rhombohedral Mg4RhPd2Au intermetallic (No. 166) by HISS+SOC → volume 15.8 Å³/atom
tetragonal AgAuZnSiTe4 (No. 82) by rev-vdW-DF2 → volume 30.7 Å³/atom
(NH4)2BeF4 (Pnma) by r2SCAN+rVV10 → volume 7.5 Å³/atom; vs observed: volume = 7.67 Å³/atom (200 K, diffraction)
monoclinic CsCeO(AsO4) (No. 15) by r²SCAN → volume 18.0 Å³/atom